Computed values

compound, symmetry, system, theory, remark, result, expt.
TiMoB3, Cmcm, -, r²SCAN, -, density ρ 6.36 g cm⁻³; E_compound − E_competing phases 16 meV/atom; E_coh 6.64 eV per atom; D(E_F) 0.30 per eV per atom, -
tetragonal BaPbBr2F2, "P4mm, #99", -, "Pollmann-Büttner model on r2SCAN+rVV10, with the ions' screening", -, direct excitonic binding energy corrected for screening by lattice polarization 0.0831 eV; radius of the direct exciton with lattice screening 6.5 Å, -
spinel CdSc2S4, -, -, an optimally tuned hybrid with spin-orbit coupling, -, calculated E_g 2.37 eV, "optical gap 2.3 eV (spinel, optical absorption)"
tetragonal YAg2B2C, "I4/mmm, #139", -, PET-OMat-S (machine-learned potential), -, E_form -0.06 eV per atom, -
rock-salt KCl, Fm-3m, -, r²SCAN, -, volume per atom 31.0 Å³ per atom, volume 31.15 Å³/atom (diffraction)
RbGeBr3, Cc, -, HSE, -, calculated E_g 2.02 eV, RbGeBr3 (perovskite): band gap 2.74 eV
1T-hafnium disulphide, "P-3m1, #164", "2D form, 4 layers", rev-vdW-DF2, -, energy of cleavage 0.37 J/m^2, -
cubic potassium fluoride, "Fm-3m, #225", -, GGA-PBE, -, bulk modulus 30 GPa, "bulk modulus 30.5 GPa (rocksalt, 293 K)"
rhombohedral AgCuBr2, "R-3m, #166", -, GGA-PBEsol, -, minimum optical phonon frequency ω_min at the Γ point (imaginary modes negative) -26.61 cm-1, -
rock salt magnesium selenide, -, -, HSE06@PBE, -, calculated E_g 2.67 eV, "MgSe (zincblende, F-43m): band gap 4.0 eV"
tetragonal Cs2RbBeI5, "I4/mcm, #140", -, r2SCAN+rVV10, -, E_form -1.42 eV per atom, -
tetragonal tellurium dioxide, "P41212, #92", -, r²SCAN, -, total magnetic moment per atom 0.00 Bohr magnetons per atom, -
hexagonal NbCo3B2, "P6/mmm, #191", -, r²SCAN, -, density ρ 8.30 g cm⁻³; E_coh 5.82 eV per atom; D(E_F) 0.44 per eV per atom, -
hexagonal lead manganite, "P63mc, #186", -, r²SCAN, -, density ρ 7.54 g cm⁻³; E_compound − E_competing phases 79 meV/atom; E_coh 4.60 eV per atom, -
vacancy-ordered double perovskite Cs2SnCl6, Fm-3m, -, GW (G₀W₀@PBE), -, calculated min. direct gap 5.150 eV, band gap 3.9 eV (vacancy-ordered double perovskite)
rhombohedral Al2SeS, "R3m, #160", -, HSE06@PBE, -, calculated min. direct gap 3.241 eV, -
RbGd2AuO5, P4/mbm, -, GGA-PBE, -, density ρ 8.33 g cm⁻³; E_compound − E_competing phases 85 meV/atom; E_coh 5.18 eV per atom, -
tetragonal Ti2AgZn, "I4/mmm, #139", -, r²SCAN, -, total magnetic moment per atom 0.00 Bohr magnetons per atom, -
orthorhombic ThGeH, "Cmcm, #63", -, r²SCAN, -, volume per atom 17.3 Å³ per atom, -
triclinic MgBH2F2(BF4), "P1, #1", -, "a hybrid's calculation of manganese's light (HSE06 ΔSCF on r2SCAN+U's structure, scaled to measurement)", -, Mn²⁺ emission energy 2.20 eV, -
RbYS2, R-3m, -, GGA-PBEsol, without LO-TO splitting, highest Γ-point phonon frequency 269 cm-1, -
BaNiO3-type barium zirconium selenide, -, -, r2SCAN+D3, -, density ρ 5.46 g cm⁻³; E_compound − E_competing phases 77 meV/atom; D(E_F) 0.04 per eV per atom, -
molybdenum ditelluride, -, "2D form, two layers, turned 180°, Te over a hollow", HSE, -, electron affinity 3.67 eV, -
PbZn(SCN)4, C2, -, r²SCAN, -, calculated minimum direct band gap 3.50 eV, -